Laboratory data

| compound | unit cell volume [Å³], experimental |
|---|---|
| Dy(OH)3 (P63/m, 14 atoms per cell) | 122.4 |
| Si (Si(III), cI16, Ia-3, 16 atoms per cell, metastable phase made under pressure) | 292.2 |
| NdNi2P2 (I4/mmm, Z = 2) | 147 |
| C14H16N8O4Pt (P-1, Z = 1, 150 K, diffraction) | 447.6 |
| NaPb3 (fcc, Pm-3m, 4 atoms per cell) | 116.2 |
| SiO2 (high-temperature quartz, P6222, 9 atoms per cell, high-temperature phase, above 573 C) | 118.2 |
| CaFe2As2 (orthorhombic, antiferromagnetic, Fmmm, Z = 4, single crystal, 10 K, single-crystal neutron diffraction) | 350 |
| La (β, fcc A1, Fm-3m, 4 atoms per cell, phase stable at 330-864 C) | 149.7 |
| CrSb (P63/mmc, Z = 2, powder X-ray diffraction) | 80.83 |
| Dy (hcp, P63/mmc, 2 atoms per cell, 293 K, X-ray diffraction) | 63.23 |
| K2Al2Sb2O7 (P-3m1, 13 atoms per cell, 293 K, diffraction) | 221 |
| CuGaS2 (chalcopyrite, I-42d, Z = 4, single crystal, 293 K, single-crystal X-ray diffraction) | 300 |
| MnCr2O4 (spinel, Fd-3m, 56 atoms per cell) | 612 |
| ThFe3 (PuNi3 type, R-3m, hexagonal axes, Z = 9) | 589 |
| C11H7N (P-1, 38 atoms per cell, 173 K, diffraction) | 429.8 |
| Mn23C6 (Fm-3m, 116 atoms per cell, 298 K, diffraction) | 1189 |
| UAsS (ZrSiS type, P4/nmm, Z = 2) | 123.3 |
| MgH30C2S2O18 (R-3, hexagonal axes, Z = 3, diffraction) | 1573 |
| BeSe (zinc blende, F-43m, Z = 4, 298 K) | 136.4 |
| C11H7AuIN (P-1, Z = 2, 296 K, diffraction) | 560.9 |
| Na2S (Fm-3m, 12 atoms per cell, diffraction) | 280.6 |
| YbNi4Au (MgSnCu4 type, F-43m, Z = 4, X-ray powder diffraction) | 338.5 |
| LuB6 (CaB6 type, Pm-3m, Z = 1) | 68.92 |
| KNb4O6 (P4/mmm, Z = 1, X-ray diffraction) | 141.4 |